formula & symmetry & system & expt. & theory & remark & result \\
\hline
Tm2SmRb3S6 & C2/m & - & - & r2SCAN+rVV10 & - & atomic volume 26.8 Å³ per atom \\
RbPSe6 & Pca21 & - & - & r2SCAN+rVV10 & - & heat of formation -0.42 eV atom⁻¹ \\
Fe2P-type Pt2Ge & - & - & - & HSE06+SOC & - & S_undoped(300 K) 2 μV K⁻¹; S_undoped(600 K) 5 μV K⁻¹; S_undoped(900 K) 8 μV K⁻¹ \\
Sn2HgMgP4 & I-4 & La dopant on a Hg site & - & r2SCAN+rVV10 with HSE06 band edges & - & (0/+) charge transition level above the VBM 1.34 eV; (0/+) charge transition level below the CBM 0.01 eV \\
Li5RuO6 & C2/m & - & - & r2SCAN & - & D(EF) 0.31 per eV per atom \\
VMgRb2F6 & Fm-3m & - & - & HSE06 & - & calculated minimum direct band gap 4.48 eV \\
CuAu2SbS4 & I-42m & - & - & HSE06 & - & lowest optical-branch frequency at the BZ center (negative for an imaginary mode) -42.75 cm^-1 \\
CoBeSi2O6 & Ibam & - & - & r2SCAN+U & - & mean net atomic charge of Be from Bader analysis 1.77 e; mean net atomic charge of Co from Bader analysis 1.39 e; mean net atomic charge of Si from Bader analysis 3.35 e; mean net atomic charge of O from Bader analysis -1.64 e \\
Zn8Cd7GdAsTe7Se8 & R3m & (01-15) surface & - & r2SCAN+rVV10 & may be polar & specific surface energy 0.61 J m-2 \\
WTbO4Br & P-1 & - & - & r2SCAN & - & stiffness matrix element C44 12.2 GPa; stiffness matrix element C55 27.0 GPa; stiffness matrix element C66 14.4 GPa; stiffness matrix element C14 -6.7 GPa; stiffness matrix element C15 8.0 GPa; stiffness matrix element C16 8.6 GPa \\
rubidium metaphosphate & P21/c & (100) surface, film 11.9 angstroms in thickness & - & r2SCAN+D3(BJ)-ATM & - & calculated lowest direct bandgap 5.816 eV \\
ZnCo3Mn & Cmcm & - & - & r2SCAN & - & absolute value of the nuclear quadrupole coupling constant of zinc 0.598 MHz; highest nuclear quadrupole resonance frequency of zinc 0.179 MHz \\
InHg2CuS4 & Pmn21 & T = 300 K & - & r2SCAN & - & upper cut-off frequency enclosing 50% of the integrated spectral thermal conductivity κ(ω) for 100 nm grains 49 cm^-1; upper cut-off frequency enclosing 90% of the integrated spectral thermal conductivity κ(ω) for 100 nm grains 103 cm^-1 \\
MoCo2LiN4 & I-42m & - & - & r2SCAN & - & compression modulus 127 GPa \\
lead selenide & Cmcm & - & PbSe (Fm-3m): volume 28.67 Å³/atom (298 K, diffraction) & r2SCAN+rVV10 & - & atomic volume 28.5 Å³ per atom \\
Tc3Se4Cl & P-1 & - & - & HSE06 & - & calculated E_gap 1.12 eV \\